DFT results

Calculations on Na2La2Fe2Cl3 (P-3m1) with PBE yield an enthalpy of formation of -1.21 eV/atom.
With r2SCAN, we obtain for Ba2CdSb2 (Ibam) a D_calc of 5.46 g/cm^3, an energy relative to the most stable decomposition products of 8 meV/atom and an atomization energy per atom of 3.13 eV/atom.
With HSE06, we obtain for Hg2SbF7 (C2/m) a theoretical minimum vertical gap between the valence and conduction bands of 2.92 eV.
Calculations on RaCaH3 (Pm-3m) with r2SCAN yield a highest Γ-point phonon frequency without LO–TO splitting of 1159 1/cm, a lowest optic-mode frequency ω_opt,min of 95 1/cm and an in-phase vibration frequency of H and its periodic replicas of 722 1/cm.
Calculations on the (001) surface plane of TiGeSi (C2/c) (film 10.9 angstroms in thickness) with PBEsol yield a work function Φ of 4.03 eV.
When BN (hexagonal (h-BN), P63/mmc) is measured, the smallest direct gap is 6.45 eV (film, doped, 300 K, photocurrent excitation spectroscopy). With GW (G0W0 from PBE), we obtain for c-boron nitride ((111) in-plane biaxial strain of +1%, no out-of-plane cell relaxation) a theoretical minimum vertical band gap of 10.82 eV.
With PBEsol, we obtain for Ga3Sb2As (P3m1) (under biaxial strain of +1.5% in the (0001) plane) a strain along the (0001) plane normal of -0.779 %.
With HSE06, we obtain for PbSn2F6 (P-1) a theoretical minimum vertical gap between the valence and conduction bands of 4.38 eV.